Simulation summary

Calculations on Ag2S2O5 (space group P21/m) with r²SCAN+rVV10 yield a volume of 14 Å³ per atom.

In experiments on HoOCl (P4/nmm), the volume is 16.68 Å³/atom (diffraction). Calculations on tetragonal HoOCl (space group P4/nmm, #129) with r²SCAN+rVV10 yield a volume of 16 Å³ per atom.

Calculations on Cu12Zn6ZrGe5Se24 (space group C2) with hybrid DFT (HSE06) yield a volume of 22 Å³ per atom.

With r²SCAN+rVV10, we obtain for RbSb2S4 (space group P-1) a volume of 27 Å³ per atom.

With DFT (r2SCAN), we obtain for monoclinic La$_4$LuPb$_3$Ge (space group C2/m, #12) a volume of 32 Å³ per atom.

With DFT (r2SCAN), we obtain for monoclinic Cs$_2$PbZn$_2$S$_4$ (space group C2/m, #12) ((001) plane strained biaxially by +1.6%) a volume of 28 Å³ per atom.

Calculations on Ba5SrPt3 (space group P2/m) with DFT (r2SCAN) yield a volume of 43 Å³ per atom.

With PBEsol+D3(BJ)-ATM, we obtain for cubic Ca$_3$PBr$_3$ (space group Pm-3m, #221) a volume of 27 Å³ per atom.